Calculated properties

Calculations on monoclinic ThB2P2O10 [#9] with r2SCAN (remark: without LO-TO splitting) yield a top zone-centre optical mode of 1527 cm^-1.
Calculations on tetragonal CsCrCoP2 [#119] with r2SCAN (remark: the magnetic order is undecided) yield a maximum local magnetic moment of 2.20 μB, a saturation magnetization of 0.00 T, a Fermi-level spin polarization magnitude of 0.0 % and an energy of the lowest non-ferromagnetic order relative to the ferromagnetic state of -1 meV per magnetic atom.
Calculations on orthorhombic TmAu3 [#59] with r2SCAN yield a D_calc of 16.45 g cm⁻³, an energy above the convex hull of competing phases of -15 meV atom⁻¹ and a total density of states (TDOS) at E_F of 0.32 per eV per atom.
Calculations on a two-dimensional (2D) nanosheet of WMoS2Se2 (+0.75% in-plane biaxial strain) with GFN1-xTB (tight binding) yield a lowest zone-center optical phonon frequency (negative if imaginary) of 96.74 cm^-1.
Measurements on SiC (3C (zinc blende), F-43m) at ambient pressure find a highest zone-centre phonon of 797.5 cm⁻¹ (292 K, FTIR reflectance). Calculations on β-SiC (P = 2 GPa) with PBE (remark: without LO-TO splitting) yield a top zone-centre optical mode of 783 cm^-1.
When MnCl2 (hexagonal, R-3m) is measured, the formation enthalpy is -481.3 kJ/mol. Calculations on trigonal MnCl2 [#162] with r2SCAN yield a formation enthalpy of -1.60 eV/atom.
With r2SCAN, we obtain for tetragonal PrAgBi2 [#129] (remark: 4f levels left out) a computed electronic band gap of 0.00 eV.
Calculations on a two-dimensional (2D) nanosheet of rhombohedral InTe [#160] (layer count 3) with r2SCAN+D3(BJ) yield an energy of cleavage of 0.24 J/m^2.